Simulation summary

* ThH2I2 [R-3m]: r²SCAN+rVV10 monolayer electron affinity 3.67 eV, monolayer thickness t (top to bottom atomic plane) 4.82 Å, layer strain upon isolation from the bulk 0.0 %, repeat distance per layer in the bulk 8.90 Å, minimum interlayer atom–atom distance 4.09 Å
* tetragonal CeSi2 [#141]: HSE06 density of states within about 0.2 eV of the Fermi energy 0.930 states/eV per atom
* trigonal RbUTaS6 [#149]: r²SCAN+rVV10 VB1–VB2 splitting 0.30 eV
* monoclinic LaAs2P [#6]: r2SCAN Vzz at the La nucleus 8.79 ×10²¹ V/m², EFG asymmetry parameter η at the La site 0.96, absolute value of eQV_zz/h at the lanthanum nucleus 43.8 MHz, highest nuclear quadrupole resonance frequency of lanthanum 8.46 MHz, Vzz at the P nucleus 12.6 ×10²¹ V/m², EFG asymmetry parameter η at the P site 0.12
* hexagonal Ag2HfF6 [#189]: r2SCAN (remark: without LO-TO splitting) highest optical phonon frequency at Γ 510 cm-1
* monoclinic Al2Se3 [#9], under biaxial strain of +2% in the (001) plane, other dimensions fixed: PBEsol theoretical lowest direct bandgap 1.818 eV; vs observed: unstrained Al2Se3 (α, monoclinic, Cc): band gap 3.1 eV
* a-Ga15S11.9Te73.1: r²SCAN+D3 (remark: a learned potential made the glass) ΔE_form -0.114 eV atom⁻¹
* monoclinic BiMgVO5 [#14], electron transport: HSE06 + SOC thermopower S with 1e+18 carriers/cm³ at 600 K -767 μV K⁻¹, thermopower S with 1e+19 carriers/cm³ at 600 K -569 μV K⁻¹, thermopower S with 1e+20 carriers/cm³ at 600 K -370 μV K⁻¹, thermopower S with 1e+21 carriers/cm³ at 600 K -169 μV K⁻¹
* rhombohedral Sr3V2O8 [#166]: DD-PBE0 theoretical lowest direct bandgap 6.431 eV; vs observed: band gap 3.45 eV (powder, 295 K, UV-visible diffuse reflectance)
* cubic MgO [#225], vacancy-mediated Ni diffusion on the Mg sublattice, rock-salt, -2 charge state, unpaired electrons: 2: r2SCAN migration barrier in all three dimensions 2.03 eV, highest TS energy among impurity hops 2.03 eV
* CdCl2(0001) on AlAs(110), lattice match 2: r²SCAN+rVV10 with HSE06 band edges barrier height for holes going from CdCl2 to AlAs -3.09 eV, barrier height for electrons going from AlAs to CdCl2 -0.208 eV
* nevskite (BiSe), electron transport: HSE06 + SOC thermopower S with 1e+18 carriers/cm³ at 900 K -45 μV K⁻¹, thermopower S with 1e+19 carriers/cm³ at 900 K -47 μV K⁻¹, thermopower S with 1e+20 carriers/cm³ at 900 K -64 μV K⁻¹, thermopower S with 1e+21 carriers/cm³ at 900 K -55 μV K⁻¹
* orthorhombic Ce2PaO6 [#71]: r2SCAN absolute local spin moment on Ce including SOC 0.47 μB, total spin magnetization with SOC 0.96 μB per formula unit
* orthorhombic La2Cu2Ag [#65]: r2SCAN g(EF) 0.66 per eV per atom
* half-Heusler VCoGe: r2SCAN CBM effective mass 0.44 m0
* triclinic La5C2Cl9 [#2]: r2SCAN stiffness coefficient c24 -1.7 GPa, stiffness coefficient c25 -0.6 GPa, stiffness coefficient c26 0.1 GPa, stiffness coefficient c34 -8.4 GPa, stiffness coefficient c35 -3.7 GPa, stiffness coefficient c36 0.0 GPa
* hexagonal Sr4Au9In13 [#187]: r2SCAN bulk modulus K 68 GPa
* orthorhombic TaNb12Sb3 [#47], Mössbauer hyperfine parameters of 121Sb: r2SCAN mean isomer shift δ with respect to InSb 3.14 mm/s
* Zn4O(AsO4)2 [P21/c], Zn vacancy, site 4e at 0.29 0.74 0.96: HSE06 triple donor level (+2/+3) above Ev 0.10 eV, triple donor level (+2/+3) below Ec 3.70 eV, transition level (0/+2) above Ev 0.73 eV, transition level (0/+2) below Ec 3.07 eV, acceptor level (-1/0) above Ev 1.15 eV, acceptor level (-1/0) below Ec 2.65 eV
* Na4Mg2CrSiO8 [P1]: r²SCAN+U mean atomic volume 13.0 Å³ per atom
* Sr3Zn4 [Cmcm]: r2SCAN Zn 3d orbital occupancy per atom 10, occupied Zn 3d band center relative to the Fermi level -7.29 eV
* monoclinic AgAuCl4 [#15], vacancy on the Cl sublattice (VCl), 8f site, fractional coordinates 0.14, 0.32, 0.65: r²SCAN+rVV10 with HSE06 band edges acceptor level (-1/0) above Ev 1.53 eV, acceptor level (-1/0) below Ec 0.24 eV
* orthorhombic Tl2AgBr2Cl2 [#25]: r²SCAN+rVV10 shifted to the HSE06 gap theoretical absorption onset energy minus bandgap 0.13 eV, absorption threshold for vertical transitions at α = 10 μm⁻¹ 1.07 eV, linear absorption coefficient (direct transitions, 589 nm) 7.6 per μm, ideal solar cell efficiency for a 0.5 μm thick absorber with direct absorption only 25.4 %
* orthorhombic ScZr2Fe [#71]: r2SCAN critical temperature for antiferromagnetic order 303 K, mean-field ordering temperature 417 K, Weiss temperature 120 K, magnon bandwidth 214 meV